compound & symmetry & case & measured & method & theoretical bandgap energy [eV] \\
\hline
LiGeBr₃ & R3c, #161 & - & - & HSE06 & 3.50 \\
NaAgCl₄ & P2₁/c, #14 & - & - & DD-r²SCANH with spin-orbit coupling & 3.13 \\
cubic perovskite CsCdBr₃ & - & - & CsCdBr3 (P63/mmc): optical gap = 4.1 eV (experimental value quoted from earlier work) & HSE06 & 1.94 \\
SrPt₂Zn₃ & P6/mmm, #191 & - & - & r²SCAN & 0.00 \\
HfTi3O8 & P2/m & +2.4% biaxial strain in the (001) plane, other dimensions held & - & GFN1-xTB (tight binding) & 1.47 \\
zinc-blende ZnS & F-43m, #216 & +2.4% equibiaxial strain in (001) & unstrained ZnS (β, F-43m): band gap = 3.6 eV (0 K) & HSE06@PBE & 3.21 \\
SiGe & P-6m2, #187 & - & Si0.5Ge0.5 (alloy, amorphous): optical gap = 1.43 eV (film, hydrogenated a-Si,Ge:H, about 50 at.% Ge, magnetron sputtered, Tauc plot) & GGA-PBEsol & 0.26 \\
KNaZn₂P₂ & P-3m1, #164 & - & - & HSE06 & 1.79 \\
BaAl2S4 & Cccm & - & BaAl2S4 (cubic, Pa-3): band gap = 4.1 eV & DD-r²SCANH with spin-orbit coupling & 5.65 \\
YBiTe₃ & R-3m, #166 & start: r²SCAN & - & GW (G₀W₀@r²SCAN) & 1.25 \\
Pd₃Si & R-3c, #167 & - & - & GGA-PBEsol & 0.00 \\
TiWV2O8 & P2 & 2 + 2 superlattice & - & SCAN & 0.15 \\
CsSrBi & Pnma & - & - & HSE06 & 1.50 \\
AlVO₄ & C2/m, #12 & - & - & HSE06 & 3.84 \\
K₄MgTe₃O₁₂ & R-3m, #166 & - & - & DD-RSH-CAM with spin-orbit coupling & 5.30 \\
A-La₂O₃ & - & under 2 GPa & La2O3 (P-3m1) at ambient pressure: band gap = 6.0 eV (indirect, approximate) & HSE06@PBE & 5.70 \\
WTeO₆ & P312, #149 & - & - & DD-r²SCANH with spin-orbit coupling & 3.89 \\
Ca₂ZnN₂ & I4/mmm, #139 & +1.6% (001) biaxial strain, out-of-plane dimension fixed & Ca2ZnN2 (I4/mmm): optical gap = 1.6 eV (roughly, an indirect gap, at 300 K, by diffuse reflectance, on a polycrystal) & HSE06@PBE & 1.87 \\
CdI2-type MgI₂ & - & - & - & optB86b-vdW & 3.46 \\
KF & Fm-3m, #225 & under 5 GPa & KF (rocksalt, Fm-3m) at ambient pressure: band gap = 10.7 eV & GW (G₀W₀@PBE) & 10.49 \\
pyrite-type RhS₂ & - & - & - & GGA-PBEsol & 0.00 \\
Ba₂CuO₂Br & R-3m, #166 & - & - & HSE06 & 3.82 \\
wurtzite CdS & - & - & band gap = 2.4 eV (greenockite) & GGA-PBEsol & 1.09 \\
LiZnAs & F-43m, #216 & fixed LiZnP cell & unstrained LiZnAs (F-43m): band gap = 1.51 eV & HSE06@PBE & 1.50 \\
AlBPSb & P3m1, #156 & under 9 GPa & - & PBE0 & 1.81 \\
Gd₂Bi & P4/nmm, #129 & - & - & r²SCAN & 0.00 \\
MgNd₂Cu₂ & P4/mbm, #127 & -0.8% equibiaxial strain in (001) & - & GGA-PBEsol & 0.00 \\
ZnAlGaSe4 & I-4 & - & - & HSE06@PBE & 2.89 \\
Hf2PoO6 & P-31m & - & - & r²SCAN & 2.86 \\
NaYb₃TaO₆ & R-3c, #167 & NM calculation & - & r²SCANh & 1.34 \\
Cs₂TlIrF₆ & Fm-3m, #225 & - & - & r²SCAN & 2.69 \\
Th₄Co₄Ge₁₂H & Cm, #8 & NM calculation & - & r²SCAN & 0.00 \\